First-principles data

We ran r²SCAN+rVV10 on Pr(0001) on top of IrGe<sub>4</sub>(10-11) and found that its W<sub>sep</sub> is 3.02 J/m^2, its minimum interfacial distance is 2.86 Å and its CPD is -1.25 eV.
When a-Na<sub>2</sub>O-K<sub>2</sub>O-BaO-Al<sub>2</sub>O<sub>3</sub>-P<sub>2</sub>O<sub>5</sub> (15.9 mol% BaO, 13.5 mol% K<sub>2</sub>O, 12.1 mol% Na<sub>2</sub>O and 4.3 mol% Al<sub>2</sub>O<sub>3</sub>, balance P<sub>2</sub>O<sub>5</sub>) is calculated with r²SCAN+rVV10 (remark: a learned potential made the glass; this method failed its lab check; its conductivities tend to be low), the thermal conductivity (Allen-Feldman, 600 K) is 0.512 W/(m K).
Experimentally, Fe (Im-3m) has a plasma energy of 4.1 eV. When Fe (P6<sub>3</sub>/mmc) is calculated with DFT-r2SCAN, the ħω_p (intraband, unscreened) is 6.66 eV, the lowest of the three principal unscreened plasma energies is 6.33 eV, the energy of the lowest plasmon mode is 12.18 eV, the quasi-static Q<sub>LSPR</sub> (−ε<sub>1</sub>/ε<sub>2</sub>) at 633 nm is 0.20, the absorptance averaged over the solar spectrum in the opaque limit is 35 % and the luminous transmittance of a 10 nm thick film is 25 %.
When LiCoO2(10-14) with a KF(100) overlayer is calculated with r²SCAN+rVV10, the W<sub>sep</sub> is 0.530 J/m^2, the minimum interfacial distance is 1.99 Å and the interfacial dipole energy is -1.76 eV.
Measurements on Ag3CuS2 (room-temperature tetragonal, I41/amd) find a band gap of 1.05 eV (powder, 300 K, diffuse reflectance). Measurements on Ag3CuS2 (tetragonal, I41/amd) find a band gap of 1.05 eV (298 K, direct, approximate value). When Ag<sub>3</sub>CuS<sub>2</sub> (P1) is calculated with DFT-HSE06, the computed smallest direct gap is 2.03 eV and the computed E<sub>g</sub> (with SOC) is 1.47 eV.
We ran DFT-r2SCAN on K3Ba2AmO6 (C2/m) and found that its μ_0M_s is 0.20 T.
When CaYPtZn (Amm2) is calculated with DFT-r2SCAN, the width of the energy range where the principal components of Re ε differ in sign is 0.00 eV and the ⟨ε<sub>2</sub>^inter⟩ (800–2500 nm) is 48.
When Sr<sub>3</sub>VAsO<sub>8</sub> (R3m) is calculated with r²SCAN+D3(BJ)-ATM, the formation energy is -2.86 eV per atom.
When holes in the valence band of CdSiAsP (I2<sub>1</sub>2<sub>1</sub>2<sub>1</sub>) is calculated with r²SCAN with spin–orbit coupling, the Seebeck coefficient (1e+18 cm⁻³ doping, 300 K) is 397 uV/K, the Seebeck coefficient (1e+19 cm⁻³ doping, 300 K) is 224 uV/K, the Seebeck coefficient (1e+20 cm⁻³ doping, 300 K) is 133 uV/K and the Seebeck coefficient (1e+21 cm⁻³ doping, 300 K) is 73 uV/K.
When FeNi3 (R-3m) is calculated with DFT-r2SCAN, the Fe 3d PDOS at E<sub>F</sub> (states/eV/Fe atom) is 0.57 and the Ni 3d PDOS at E<sub>F</sub> (states/eV/Ni atom) is 0.82.
We ran DFT-HSE06 on Rb<sub>2</sub>HgI<sub>2</sub>F<sub>2</sub> (I4/mmm) and found that its computed smallest direct gap is 3.22 eV, its computed E<sub>g</sub> (with SOC) is 2.75 eV and its computed minimum direct band gap with spin-orbit coupling is 2.90 eV.
We ran r²SCAN+rVV10 with HSE06 band edges on CaMg<sub>2</sub>N<sub>2</sub>(10-11) on a MgGeAs<sub>2</sub>(110) substrate and found that its valence band offset of the film with respect to the substrate is -0.61 eV and its conduction band offset of the film with respect to the substrate is 1.19 eV.
When V2O5 (P-1) (-1% uniaxial strain along [100]) is calculated with rVV10, the lowest ω<sub>opt</sub>(Γ) (< 0 if imaginary) is 74.75 cm-1.
When AuGaSTe (P3m1) (constrained to the InGaSTe lattice) is calculated with r²SCAN+rVV10, the DOS within ~0.2 eV of E<sub>F</sub> is 0.362 states/eV per atom.
We ran DFT (LDA) on TiCuAl<sub>2</sub> (Imm2) (constrained to the CoCuAl<sub>2</sub> lattice) and found that its computed band-gap energy is 0.00 eV.
When Cs<sub>8</sub>Bi<sub>2</sub>S (Immm) is calculated with r²SCAN+rVV10, the Cs 5p orbital occupancy per atom is 6.0, the occupied Cs 5p band center relative to the valence band maximum is -10.10 eV, the Bi 6s orbital occupancy per atom is 1.8, the occupied Bi 6s band center relative to the valence band maximum is -8.87 eV, the Bi 6p orbital occupancy per atom is 4.8 and the occupied Bi 6p band center relative to the valence band maximum is -0.40 eV.
When interstitial Li in WO3 (P21/c) (in the growth that favours it most) is calculated with r²SCAN with HSE06 band edges, the defect formation energy at mid-gap is -1.14 eV.
We ran r²SCAN shifted to the HSE06 gap on MgCN2 (R-3m) and found that its refractive index n (λ → ∞) is 1.87, its high-frequency dielectric constant ε<sub>∞</sub> is 3.49, its refractive index n (λ = 589 nm) is 1.90, its long-wavelength birefringence is 0.689, its Δn(589 nm) is 0.740 and its reciprocal dispersive power is 38.
We ran r²SCAN+rVV10 on the (101) face of Hg<sub>4</sub>TeSe<sub>2</sub>S (I-42m) (terminated by half a plane of Te over Hg) and found that its γ<sub>surf</sub> is 0.37 J/m^2.
When Ag2SnSe2S (Cmc21) is calculated with r²SCAN+rVV10 shifted to the HSE06 gap, the refractive index n (λ → ∞) is 2.90, the high-frequency dielectric constant ε<sub>∞</sub> is 8.39, the refractive index n (λ = 589 nm) is 2.95, the long-wavelength birefringence is 0.072, the Δn(589 nm) is 0.786 and the direct-transition absorption onset at α = 1 × 10⁴ cm⁻¹ is 0.90 eV.
When Ca3Hf3WN8 (R-3m) is calculated with DFT-r2SCAN, the distance to the convex hull is 51 meV per atom, the energy of cohesion is 6.30 eV per atom, the density is 7.91 g/cm³ and the formation enthalpy with spin-orbit coupling is -1.517 eV per atom.
When Sc<sub>2</sub>HfNi<sub>3</sub> (Cmmm) is calculated with DFT-r2SCAN, the C<sub>44</sub> is 41.8 GPa, the C<sub>55</sub> is 52.7 GPa and the C<sub>66</sub> is 44.9 GPa.
When MgSiF<sub>6</sub> (P-31c) is calculated with r²SCAN with spin–orbit coupling, the hole-band spin splitting is 0.00 meV, the valence-band spin-splitting strength α<sub>v</sub> is 0.00 eV Å, the conduction-electron spin splitting is 0.00 meV and the conduction-band spin-splitting coefficient α is 0.00 eV Å.
We ran r²SCAN shifted to the HSE06 gap with spin–orbit coupling on Ba<sub>3</sub>Al<sub>2</sub>Bi<sub>4</sub> (C2/c) and found that its computed onset–gap separation (E<sub>onset</sub> − E<sub>gap</sub>) is 0.00 eV, its direct-transition absorption onset at α = 10 × 10⁴ cm⁻¹ is 1.36 eV, its direct optical absorption coefficient α at λ = 589 nm is 33 per μm and its limiting efficiency of a 0.5-micrometre-thick solar cell based on the direct absorption spectrum is 7.5 %.
When CuS (P63/mmc) is measured, the highest zone-centre phonon is 475 cm⁻¹ (film, Raman spectroscopy). When CuS (F-43m) is calculated with DFT-HSE06 (remark: without LO-TO splitting), the highest Γ-point phonon frequency is 257 cm-1.
We ran DFT-r2SCAN on KPbTa2O6 (Fm-3m) (-1% uniaxial strain along [110]) and found that its density is 8.995 g/cm³, its average nearest-neighbor distance ⟨d<sub>NN</sub>⟩ is 2.171 Å, its d<sub>min</sub>(Pb–first shell) is 2.818 Å, its longest Pb bond length in the first coordination shell is 2.862 Å and its mean transverse normal strain is 0.327 %.
We ran r²SCAN with spin–orbit coupling on holes in the valence band of BaS<sub>3</sub> (P2<sub>1</sub>2<sub>1</sub>2) (remark: The undoped crystal's own electrons and holes change the coefficient by 10 μV/K or more up to 10¹⁸ per cm³ at 900 K, and the second set's often at heavier doping and lower temperature too. Those values hang on the gap, and on giving electrons and holes the same relaxation time. r2SCAN usually makes a gap too narrow. HSE06 gives these bands a gap of 1.98 eV) and found that its (PF/τ)_max (300 K) is 13 ×10¹⁰ W/(m K² s), its (PF/τ)_max (600 K) is 20 ×10¹⁰ W/(m K² s) and its (PF/τ)_max (900 K) is 21 ×10¹⁰ W/(m K² s).
When SnGe<sub>4</sub>Si<sub>11</sub> (F-43m) is calculated with r²SCAN+rVV10, the cell volume per atom is 21.4 Å³ per atom.
We ran r²SCAN+rVV10 on the (110) face of chalcopyrite BeGeP<sub>2</sub> and found that its γ<sub>surf</sub> is 1.28 J/m^2.
When LaOBr(001) on top of NaBr(100), coincidence cell 2 is calculated with r²SCAN+rVV10, the W<sub>sep</sub> is 0.161 J/m^2, the minimum interfacial distance is 3.46 Å and the interfacial dipole energy is -0.0567 eV.
We ran DFT-r2SCAN on MoFe<sub>2</sub>Pt<sub>3</sub> (P4/mmm) and found that its DOS at the Fermi level (SOC included) is 0.54 per eV per atom.
We ran DFT-r2SCAN on HfZr3Ti4Ge4 (Amm2) (-1.2% biaxial strain in the (010) plane) and found that its cell volume per atom is 17.7 Å³ per atom.